Computed values

r²SCAN run on monoclinic hafnium oxide (space group #14) finished: shear modulus = 103 GPa, Young's modulus (Y) = 265 GPa [experiment: shear modulus = 109.2 GPa (powder, sonic resonance at room temperature), Young's modulus = 283.6 GPa (powder, sonic resonance at room temperature)]
r²SCAN run on NiZnAl4 (space group #141) finished: shear modulus = 56.9 GPa, Young's modulus (Y) = 144 GPa, Poisson's ratio = 0.26, crystallographic density D_x = 4.01 g/cc, bulk modulus of elasticity = 102 GPa, universal anisotropy factor A_U = 0.26
r2SCAN+rVV10 run on Ba5AgBi3 (space group P63/mcm) finished: shear modulus = 16 GPa, Young's modulus (Y) = 40 GPa
r²SCAN run on Ni2InSe2S (space group Cc) finished: shear modulus = 24.0 GPa, Young's modulus (Y) = 63.8 GPa, Poisson's ratio = 0.33, crystallographic density D_x = 5.50 g/cc, bulk modulus of elasticity = 62.0 GPa, universal anisotropy factor A_U = 0.99
r2SCAN+rVV10 run on PtSn3S8 (space group #166) finished: shear modulus = 23.8 GPa, Young's modulus (Y) = 58.9 GPa, Poisson's ratio = 0.24, crystallographic density D_x = 4.97 g/cc, bulk modulus of elasticity = 25.6 GPa, universal anisotropy factor A_U = 6.7
r²SCAN run on CaAlSiO4(OH) (space group P212121) finished: shear modulus = 92.9 GPa, Young's modulus (Y) = 230 GPa, Poisson's ratio = 0.24, crystallographic density D_x = 3.43 g/cc, bulk modulus of elasticity = 144 GPa, universal anisotropy factor A_U = 0.15 [experiment: density = 3.42 g/cm³ (vuagnatite, calculated from X-ray cell)]
r2SCAN+rVV10 run on YAsS3 (space group #40) finished: shear modulus = 11.0 GPa, Young's modulus (Y) = 28.5 GPa, Poisson's ratio = 0.30, crystallographic density D_x = 3.21 g/cc, bulk modulus of elasticity = 19.0 GPa, universal anisotropy factor A_U = 7.4
r2SCAN+rVV10 run on Li2In2Sn (space group #164) finished: shear modulus = 20 GPa, Young's modulus (Y) = 50 GPa
r²SCAN run on TiFe6Sn6 (space group P6/mmm) finished: shear modulus = 65.4 GPa, Young's modulus (Y) = 164 GPa, Poisson's ratio = 0.25, crystallographic density D_x = 8.31 g/cc, bulk modulus of elasticity = 111 GPa, universal anisotropy factor A_U = 0.25
r²SCAN run on Y2ZnSe4 (space group #166) finished: shear modulus = 26 GPa, Young's modulus (Y) = 67 GPa
r²SCAN run on TiW (space group #11) finished: shear modulus = 68.9 GPa, Young's modulus (Y) = 185 GPa, Poisson's ratio = 0.34, crystallographic density D_x = 11.9 g/cc, bulk modulus of elasticity = 199 GPa, universal anisotropy factor A_U = 0.19
r2SCAN+rVV10 run on Ba2MgScSe5 (space group #36) finished: shear modulus = 15.1 GPa, Young's modulus (Y) = 40.4 GPa, Poisson's ratio = 0.33, crystallographic density D_x = 4.86 g/cc, bulk modulus of elasticity = 39.4 GPa, universal anisotropy factor A_U = 0.56